{"compound": "ScInS3", "space_group": "P21/m", "system": "holes", "method": "HSE06 + SOC", "Seebeck coefficient at 900 K (doping 1e+18 per cm³) [μV/K]": 670, "Seebeck coefficient at 900 K (doping 1e+19 per cm³) [μV/K]": 472, "Seebeck coefficient at 900 K (doping 1e+20 per cm³) [μV/K]": 280, "Seebeck coefficient at 900 K (doping 1e+21 per cm³) [μV/K]": 127}
{"compound": "GdTcRhSi2", "space_group": "I-4m2", "method": "DFT-r2SCAN", "field gradient Vzz (Gd) [×10²¹ V/m²]": -17.3, "field gradient's asymmetry (Gd)": 0.00, "quadrupole coupling size (Gd) [MHz]": 530, "highest NQR line (Gd) [MHz]": 265, "field gradient Vzz (Tc) [×10²¹ V/m²]": 6.65, "field gradient's asymmetry (Tc)": 0.00}
{"compound": "CrB-type vanadium monoboride", "system": "wavelength: 633, thickness: 10", "method": "r2SCAN, for the best-conducting or the mean polarisation", "remark": "above a zero of ε1 at 0.94 eV that is too damped to count", "energy of the lowest plasmon for the best-conducting or the mean polarisation [eV]": 12.04}
{"compound": "ordered Ba0.75Sr0.25O", "space_group": "Cmmm", "system": "Pr replacing Sr", "method": "r2SCAN with HSE06 band edges", "remark": "further charges may be stable; 4f levels left out", "transition level above valence band (+1/0) [eV]": 3.40, "transition level below conduction band (+1/0) [eV]": 0.00}
{"compound": "scandium oxybromide (ScOBr)", "space_group": "Pmmn", "method": "r2SCAN+rVV10", "volume [Å³/atom]": 20.1, "lab value": "volume = 20.36 Å³/atom (293 K, diffraction)"}
{"compound": "LiFe4(PO4)4", "space_group": "C2", "method": "r2SCAN+U", "net magnetic moment [μB/atom]": 0.04}
{"compound": "glassy W0.4Ni0.25P0.25Si0.1", "method": "DFT-r2SCAN", "remark": "a learned potential made the glass", "harmonic heat capacity (100 K) [J/(g K)]": 0.134, "harmonic heat capacity (150 K) [J/(g K)]": 0.177, "harmonic heat capacity (200 K) [J/(g K)]": 0.203, "harmonic heat capacity (250 K) [J/(g K)]": 0.218, "harmonic heat capacity (300 K) [J/(g K)]": 0.227, "harmonic heat capacity (400 K) [J/(g K)]": 0.237}
{"compound": "AgSbTe", "space_group": "C2/m", "method": "DFT-PBEsol", "theoretical band gap [eV]": 0.00}